r²SCAN predicts that AuCr4S8 in F-43m has an energy above the convex hull of 90 meV atom⁻¹, a cohesive energy (E_coh) of 3.90 eV per atom, a DOS at E_F of 0.45 per eV per atom, a bare Sommerfeld coefficient of 13.7 mJ/(mol K²), a density of 4.53 g/cm³ and a formation enthalpy with spin-orbit coupling of -0.747 eV per atom.
r²SCAN predicts that ordered Sc2Ga2.5Al0.5 in P4/m has an energy above the convex hull of 2 meV atom⁻¹, a cohesive energy (E_coh) of 4.05 eV per atom, a DOS at E_F of 0.48 per eV per atom, a bare Sommerfeld coefficient of 5.70 mJ/(mol K²) and a density of 4.98 g/cm³.
r²SCAN predicts that HfRhSn in P-62c has an energy above the convex hull of 0.0 meV atom⁻¹, a cohesive energy (E_coh) of 5.79 eV per atom, a DOS at E_F of 0.38 per eV per atom, a bare Sommerfeld coefficient of 2.70 mJ/(mol K²), a density of 11.88 g/cm³ and a formation enthalpy with spin-orbit coupling of -0.772 eV per atom.
r²SCAN predicts that Ag2MgZn2 in P4/mbm has an energy above the convex hull of 82 meV atom⁻¹, a cohesive energy (E_coh) of 2.12 eV per atom, a DOS at E_F of 0.19 per eV per atom, a bare Sommerfeld coefficient of 2.25 mJ/(mol K²) and a density of 7.29 g/cm³.
r²SCAN gives GaNiSr in C2/m an energy above the convex hull of 96 meV atom⁻¹, a cohesive energy (E_coh) of 3.40 eV per atom, a DOS at E_F of 0.62 per eV per atom, a bare Sommerfeld coefficient of 4.35 mJ/(mol K²) and a density of 5.53 g/cm³.
When PdTe (P63/mmc) is measured, the cohesive energy is 626 kJ/mol (heats of formation), the Sommerfeld coefficient is 6.3 mJ/(mol K²) (below 10 K, from the heat capacity, on a polycrystal) and the formation enthalpy is -39 kJ/mol (298 K). When PdTe (kotulskite, nickeline type, P63/mmc) is measured, the density is 9.18 g/cm³. r²SCAN predicts that palladium monotelluride (PdTe) in Fm-3m has an energy above the convex hull of 87 meV atom⁻¹, a cohesive energy (E_coh) of 3.47 eV per atom, a DOS at E_F of 0.56 per eV per atom, a bare Sommerfeld coefficient of 2.64 mJ/(mol K²), a density of 9.00 g/cm³ and a formation enthalpy with spin-orbit coupling of -0.277 eV per atom.
r²SCAN gives Mg16Al13 in Cm an energy above the convex hull of 5 meV atom⁻¹, a cohesive energy (E_coh) of 2.57 eV per atom, a DOS at E_F of 0.34 per eV per atom, a bare Sommerfeld coefficient of 22.9 mJ/(mol K²) and a density of 2.17 g/cm³.
r²SCAN predicts that P2PtTi2 in P63/mmc has an energy above the convex hull of 187 meV atom⁻¹, a cohesive energy (E_coh) of 5.36 eV per atom, a DOS at E_F of 0.37 per eV per atom, a bare Sommerfeld coefficient of 4.30 mJ/(mol K²), a density of 7.44 g/cm³ and a formation enthalpy with spin-orbit coupling of -0.987 eV per atom.
r²SCAN gives LaAuZn2Ge in Imm2 an energy above the convex hull of 39 meV atom⁻¹, a cohesive energy (E_coh) of 3.45 eV per atom, a DOS at E_F of 0.33 per eV per atom, a bare Sommerfeld coefficient of 3.90 mJ/(mol K²), a density of 8.98 g/cm³ and a formation enthalpy with spin-orbit coupling of -0.621 eV per atom.
r2SCAN+rVV10 gives ordered LaSb0.5As0.5 in R-3m an energy above the convex hull of 16 meV atom⁻¹, a cohesive energy (E_coh) of 5.24 eV per atom, a DOS at E_F of 0.06 per eV per atom, a bare Sommerfeld coefficient of 0.30 mJ/(mol K²), a density of 6.15 g/cm³ and a formation enthalpy with spin-orbit coupling of -1.665 eV per atom.
r2SCAN+rVV10 gives TeY2Zn in R-3m an energy above the convex hull of 89 meV atom⁻¹, a cohesive energy (E_coh) of 4.13 eV per atom, a DOS at E_F of 0.63 per eV per atom, a bare Sommerfeld coefficient of 5.96 mJ/(mol K²), a density of 5.69 g/cm³ and a formation enthalpy with spin-orbit coupling of -0.907 eV per atom.
r²SCAN predicts that La2Pd4Ge3P in P-4m2 has an energy above the convex hull of 53 meV atom⁻¹, a cohesive energy (E_coh) of 4.84 eV per atom, a DOS at E_F of 0.60 per eV per atom, a bare Sommerfeld coefficient of 14.2 mJ/(mol K²) and a density of 8.24 g/cm³.
r²SCAN predicts that PtScSi in P-62m has an energy above the convex hull of 54 meV atom⁻¹, a cohesive energy (E_coh) of 6.01 eV per atom, a DOS at E_F of 0.39 per eV per atom, a bare Sommerfeld coefficient of 2.76 mJ/(mol K²), a density of 9.16 g/cm³ and a formation enthalpy with spin-orbit coupling of -1.210 eV per atom.
r²SCAN predicts that CuMnPtRh in Pmmm has an energy above the convex hull of 55 meV atom⁻¹, a cohesive energy (E_coh) of 4.89 eV per atom, a DOS at E_F of 0.68 per eV per atom, a bare Sommerfeld coefficient of 6.44 mJ/(mol K²), a density of 12.66 g/cm³ and a formation enthalpy with spin-orbit coupling of -0.326 eV per atom.
r2SCAN+U gives CoO6PdRh2 in Cmmm an energy above the convex hull of 60 meV atom⁻¹, a DOS at E_F of 0.50 per eV per atom, a bare Sommerfeld coefficient of 11.9 mJ/(mol K²) and a density of 7.12 g/cm³.
r²SCAN gives FeMgP2Ru in I-4m2 an energy above the convex hull of 78 meV atom⁻¹, a cohesive energy (E_coh) of 4.43 eV per atom, a DOS at E_F of 0.49 per eV per atom, a bare Sommerfeld coefficient of 5.80 mJ/(mol K²) and a density of 5.79 g/cm³.